| Formula | Symmetry | Case | experimental value | Method | Remark | Result |
|---|---|---|---|---|---|---|
| TaW7 | Im-3m | - | - | r2SCAN | - | average linear thermal expansion coefficient at room temperature 4.4 ppm/°C; mean α_L (300–1000 K) 4.5 ppm/°C; mean linear CTE at room temperature (full QHA) 4.5 ppm/°C; thermodynamic Gruneisen parameter (300 K) 1.63; rate of pressure rise with temperature at constant volume at room temperature 4.0 MPa/K; zero-point lattice expansion ΔV/V 0.17 % of volume |
| monoclinic BaSi2O5 | C2/c, no. 15 | - | - | r2SCAN | - | m_e* (24° from c*) 0.48 m_e; b-axis electron effective mass 0.49 m_e; electron effective mass m_e* at 24° from a 0.51 m_e |
| monoclinic YScO2(O2) | Cm, no. 8 | - | - | r2SCAN | - | powder SHG coefficient 1.87 pm/V; largest second-harmonic generation d coefficient for all-parallel polarisations 3.09 pm/V; Miller's delta 0.058 pm/V |
| trigonal Ge3Si | P3m1, no. 156 | - | - | HSEsol | - | calculated bandgap energy 0.61 eV |
| tetragonal Ti4CrGe3 | I4/mcm, no. 140 | - | - | r2SCAN | - | net magnetization 0.00 μB/atom |
| Ca3WO6 | R-3 | Ni on W's site, site 3a at 0 0 0 | - | r2SCAN with HSE06 band edges | - | charge-state transition level (+/0) referenced to the VBM 0.90 eV; charge-state transition level (+/0) under the CBM 3.98 eV; charge-state transition level (-/2-) referenced to the VBM 2.18 eV; charge-state transition level (-/2-) under the CBM 2.69 eV; charge-state transition level (2-/3-) referenced to the VBM 4.25 eV; charge-state transition level (2-/3-) under the CBM 0.62 eV |
| monoclinic HfGe2O6 | C2/c, no. 15 | - | - | HSE06 | - | optical permittivity ε_opt 3.04; n 1.74; birefringence 0.046; R (below E_g) 0.073; α_e 12.2 Å³ per formula unit |
| orthorhombic Ti3Ta3Ge4 | Amm2, no. 38 | - | - | r2SCAN | - | average volume of titanium atoms by Bader partitioning 10.7 Å^3; average volume of tantalum atoms by Bader partitioning 17.7 Å^3; average volume of germanium atoms by Bader partitioning 19.0 Å^3 |
| monoclinic Lu(SeO3)F | P2_1/c, no. 14 | - | - | r2SCAN | - | elastic stiffness constant C44 46.5 GPa; elastic stiffness constant C55 37.7 GPa; elastic stiffness constant C66 47.1 GPa; elastic stiffness constant C15 -10.4 GPa; elastic stiffness constant C25 -14.4 GPa; elastic stiffness constant C35 -11.1 GPa |
| hexagonal Ti4BiN2S | P-6m2, no. 187 | neutral Ti(Bi) center, supercell size: 32 atoms | - | MS0 | - | density of states within about 0.4 eV of the Fermi energy 0.517 states/eV per atom |
| hexagonal HfTiB4 | P6/mmm, no. 191 | spin-orbit: if heavy | - | Ziman's formula (on r2SCAN's electron-phonon coupling, with PBEsol's spin-orbit correction) | - | temperature coefficient of the phonon-limited resistivity at room temperature (r2SCAN, with any spin-orbit correction) 0.527 % per K |
| cubic Tl6MnCl8 | Fm-3m, no. 225 | - | - | r2SCAN+U+rVV10 | - | magnetisation μ_0M 0.12 T |
| hexagonal Nb2NiZn3 | P6_3/mmc, no. 194 | - | - | r2SCAN | metallic, and in good metals electrons carry most of the heat | B/G ratio 1.79; longitudinal speed of sound 5.85 km/s; speed of sound (transverse waves) 3.31 km/s; mean acoustic wave velocity 3.68 km/s; Debye temperature 453 K; amorphous limit of the lattice thermal conductivity 1.2 W/(m K) |
| orthorhombic Li3AlF6 | Pna2_1, no. 33 | Al(i) center | - | r2SCAN with HSE06 band edges | further charges may be stable | charge-state transition level (3+/+) referenced to the VBM 7.16 eV; charge-state transition level (3+/+) under the CBM 3.53 eV; charge-state transition level (+/0) referenced to the VBM 8.39 eV; charge-state transition level (+/0) under the CBM 2.30 eV |
| cubic Fe2MnGe | F-43m, no. 216 | - | Fe2MnGe (hexagonal DO19, P63/mmc): saturation moment per atom = 1.255 μB (5 K, vibrating sample magnetometry) | r2SCAN + SOC | - | spin magnetisation 1.96 T |
| rhombohedral Ti8Si3N10 (0001) surface | R3m, no. 160 | - | - | r2SCAN | - | work function 5.14 eV |